Compound	Space group	Case	measured	Method	K0 [GPa]
Zn2GaAsN4	I-42m	-	-	r2SCAN	183
Ga6As	R-3m	-	-	r2SCAN	54
InLaMg₂	F4̄3m	-	-	r2SCAN	45
CoPRh	F4̄3m	-	-	r2SCAN	241
AlPTa₄	P4/mcc	-	-	r2SCAN	210
H₆MgSr₂	P3̄m1	-	-	r2SCAN	47
Hf₃Mn₄Ta	P4/mmm	-	-	MACE-MPA-0 (machine-learned potential)	160
AsB₄P₃	P4̄3m	-	-	GFN1-xTB (tight binding)	159
Cd(OH)₂ (cadmium hydroxide)	Cm	-	Cd(OH)2 (P-3m1): bulk modulus 37.6 GPa (powder, 300 K, X-ray diffraction in a diamond anvil cell)	r2SCAN	64
Hf4CN2	C2/m	-	-	r2SCAN	220
Br₂PdSe₆	P1̄	-	-	r²SCAN+rVV10	21
AgAl₃Cu₃	P1	-	-	PET-MAD-S 1.6 (machine-learned potential)	107
Y4Ag2ZnGa	R-3m	-	-	PET-OMat-S (machine-learned potential)	62
Fe₂GaO₉Sr₃	P3̄m1	-	-	r²SCAN+U	153
Ag₂CdSSiTe₃	Cm	-	-	r²SCAN+rVV10	47
Co₄GeSi	P3m1	-	-	r2SCAN	202
NbTi₂Zn	I4/mmm	-	-	r²SCAN+rVV10	127
MgNa₂Te₄Zr	P2/m	-	-	PBEsol	33
C22H19NOSe	P1	-	-	r²SCAN+rVV10	11
Ga₃Ti₅Zn	P6₃/mcm	-	-	r2SCAN	124
HfN₂TiW₄	P2₁/m	2 + 2 superlattice	-	MACE-MPA-0 (machine-learned potential)	278
ZrTi2Ru3	P4/mmm	-	-	r2SCAN	214
Ga₂PdPt₃Y₂	P3m1	-	-	r2SCAN	133
N₈SiZr₅	R3̄m	-	-	PBE0	222